Calculated properties

Crystal & Space group & Case & Theory & Atomic volume [Å^3/atom] & expt. \\
\hline
hcp Au & P63/mmc & - & optB86b-vdW & 17.5 & volume = 17.77 Å³/atom (diffraction) \\
HfFeNiSi2 & I-4m2 & -1.6% uniaxial strain along [001] & PET-OMat-S (machine-learned potential) & 13.4 & - \\